Computed values

Crystal, Space group, System, experiment, Theory, Remark, Highest Γ-point phonon frequency [cm⁻¹]
LaTlO3, P63/mmc, on the lattice of LaInO3, -, r²SCAN+D3(BJ), without LO-TO splitting, 618
wurtzite InSb, P63mc, "+1.5% uniaxial strain along [0001], other dimensions held", "unstrained InSb (zinc blende, F-43m): highest zone-centre phonon 180 cm⁻¹ (Raman spectroscopy)", DFT-r2SCAN, without LO-TO splitting, 172
TaRuPt₄, "F4̄3m, no. 216", -, -, DFT-r2SCAN, without LO-TO splitting, 311
Rb₃TaS₄, "Pnma, no. 62", -, -, r²SCAN+rVV10, without LO-TO splitting, 447